Mn5Co2Sr9O21 [No. 15]
functional: r2SCAN+U
energy of formation: -2.6 eV/atom

CuEr3SiS7 [No. 173]
functional: r²SCAN
elastic constant (C11): 140 GPa
elastic constant (C12): 45.0 GPa
elastic constant (C13): 58.2 GPa
elastic constant (C33): 81.7 GPa
elastic constant (C44): 42.1 GPa

Ba2CdSbO6 [Fm-3m]
functional: GGA-PBEsol
Poisson's ratio (Hill average): 0.286
longitudinal speed of sound in a polycrystal: 4.876 km/s
transverse speed of sound in a polycrystal: 2.670 km/s
elastic Debye temperature: 362.2 K

LaMgPd2Ge2 [P-3m1]
functional: r²SCAN
mean Bader charge (La): 1.57 e
mean Bader charge (Mg): 1.61 e
mean Bader charge (Pd): -1.03 e
mean Bader charge (Ge): -0.56 e

VTeS [No. 10], ferromagnetic (001) sheets with alternating magnetization
functional: r²SCAN
remark: doubtful: it includes the strain energy of another functional's geometry
energy relative to the ferromagnetic start: 0.28 meV per V atom

CsFeO4 [Pnma]
functional: r2SCAN+U
site moments (Fe): 0.78 μB

CaAl2Cl8 [I41/acd]
functional: HSE
electronic permittivity: 2.47
refractive index: 1.57
birefringence: 0.002
reflectance below the gap: 0.049
electronic polarisability: 24.2 Å³ per formula unit

β-Ga0.75Al1.25O3/β-Ga2O3 heterojunction, pseudomorphic on β-Al0.75Ga1.25O3(−201)
functional: a dielectric-dependent hybrid + SOC
electron barrier from the first layer into the second: -1.081 eV
calculated first layer's gap: 6.578 eV
calculated second layer's gap: 5.210 eV

ZnLa8 [No. 139]
functional: r²SCAN
mean Bader charge (La): 0.15 e
mean Bader charge (Zn): -1.23 e

Co2Ni [P-3m1]
functional: r²SCAN
bulk modulus: 211 GPa

RaGdSi4N7 [P63mc]
functional: r²SCAN
other spins edge below the valence band top: 0.08 eV
other spins edge above the conduction band bottom: 0.06 eV

Zn2OSe [No. 122]
functional: r²SCAN
strongest infrared line: 404 cm-1
strongest infrared line's intensity: 850 km/mol
total infrared intensity: 1915 km/mol
highest polar longitudinal frequency: 497 cm-1

W2Cs3NCl10 [No. 139]
functional: r2SCAN+U+rVV10
calculated band gap: 1.4 eV

PtPd2RhBa6 [No. 146]
functional: r²SCAN
electrons per atom (filled shells, Ba 5p): 6.0
band centre from the Fermi level (filled shells, Ba 5p): -13.91 eV
electrons per atom (filled shells, Rh 4d): 9.1
band centre from the Fermi level (filled shells, Rh 4d): -1.52 eV
electrons per atom (filled shells, Pd 4d): 9.7
band centre from the Fermi level (filled shells, Pd 4d): -2.66 eV

rocksaline MoMgN2, +3% biaxial strain in (0001), no Poisson relaxation
functional: LDA
remark: doubtful: the gap is so narrow that the bands may be inverted
mean electron mass: 0.56 m_e

Cu4MnMg [No. 216]
functional: r²SCAN
nearest neighbours (Cu–Cu): 2.43 Å
nearest neighbours (Mg–Cu): 2.85 Å
nearest neighbours (Mn–Cu): 2.85 Å

ZnCd2Se2S [No. 36], 300 K
functional: r2SCAN+rVV10
cubic forces at classical thermal displacements percent of harmonic: 23
four phonon percent of heat carrying phonons scattering: 24
tunnelling percent of conductivity: 2

P21/c Ca3WO6(001) with a Fm-3m RbF(100) overlayer
functional: r2SCAN+rVV10
work of separation: 1.12 J/m²
shortest distance across: 2.23 Å
interface dipole: -2.14 eV

Ga2IrHf2 [No. 128]
functional: r²SCAN
mean Bader basin volume (Hf): 14.3 Å³
mean Bader basin volume (Ir): 23.9 Å³
mean Bader basin volume (Ga): 16.5 Å³

(102)-oriented ordered AuIn0.5Al0.5Te2 surface [No. 82], Te termination above Au2InAlTe3, from the bulk band edges
functional: r2SCAN+rVV10
surface ionization energy: 5.0 eV

Al8Fe4Lu [No. 139]
functional: GGA-PBEsol
mean spin polarisation of a current that phonons alone scatter: 40 %
largest spin polarisation along any direction of a current that phonons alone scatter: 66 %
size of the mean spin polarisation of a current that phonons alone scatter: 40 %
phonon-limited resistivity at 300 K along the best direction: 18.20 μΩ cm

Pd3Mg5 [No. 189]
functional: r²SCAN
electrons per atom (filled shells, Pd 4d): 9.6
band centre from the Fermi level (filled shells, Pd 4d): -3.24 eV

ScB4 [P4/mbm]
functional: r²SCAN
superconducting gap: 0.022 meV
London penetration depth: 69 nm
coherence length: 4100 nm
Sommerfeld coefficient with phonon enhancement: 1.8 mJ/(K² mol of formula units)
states of both spins at Fermi level: 0.12 per eV per atom
plasma energy: 3.3 eV

Nb2CuLiO6 [No. 146]
functional: r²SCAN
distance to the next valence band: 0.12 eV

P-421m BaSe3(100)/Fm-3m SrCl2(111) heterojunction
functional: r2SCAN+rVV10 with HSE06 band edges
valence offset (film less substrate): 2.29 eV
conduction offset (film less substrate): -2.50 eV

CoNiGa2 [P4/mmm]
functional: r²SCAN
resistivity times mean free path along worst axis: 10.6 ×10⁻¹⁶ Ω m²
spin polarisation of current: 54 %

Ga2MgSe4 [No. 166]
functional: r2SCAN+rVV10
bulk modulus: 37 GPa

I4/m XeIF7(001) with a P-6m2 MoP(10-10) overlayer
functional: r2SCAN+rVV10
remark: this method failed a lab check: work of separation
work of separation: 0.12 J/m²

Hf2TaNb5 [I4/mmm]
functional: r²SCAN
quadrupole coupling size (Ta): 603 MHz
highest NQR line (Ta): 129 MHz

CuFr2AsCl6 [No. 225]
functional: r2SCAN+rVV10
mean Bader charge (Fr): 0.88 e
mean Bader charge (Cu): 0.78 e
mean Bader charge (As): 1.24 e
mean Bader charge (Cl): -0.63 e

AgTlRb2Br4 [No. 63]
functional: r2SCAN+rVV10
field gradient Vzz (Ag): -1.06 ×10²¹ V/m²
field gradient's asymmetry (Ag): 0.80

KF [Fm-3m]
functional: r2SCANh
calculated band gap: 7.9 eV
measured: band gap = 10.9 eV